| formula | symmetry | case | functional | volume [Å³/atom] | lab value |
|---|---|---|---|---|---|
| Mg3Pd4Ag | R-3m | - | DFT-r2SCAN | 15.7 | - |
| KCl5 | P-1 | - | rev-vdW-DF2 | 27.6 | - |
| Al2 Ga1 N4 Sc1 | P3m1 | -1% [0001] uniaxial strain | DFT-r2SCAN | 11.6 | - |
| LaAu2ZnSn | F222 | - | DFT-PBEsol | 21.9 | - |
| Cu2 Hf3 | I4/mmm | - | DFT-r2SCAN | 17.8 | - |
| Ca1 In5 | Cmmm | - | DFT-r2SCAN | 26.1 | - |
| manganese difluoride | Fm-3m | - | r²SCAN+U | 11.5 | MnF2 (P42/mnm): volume 13.10 Å³/atom (diffraction) |
| Ag2ZnSiO4 | I-4 | - | HSEsol | 12.6 | Ag2ZnSiO4 (Pc): volume 12.98 Å³/atom (diffraction) |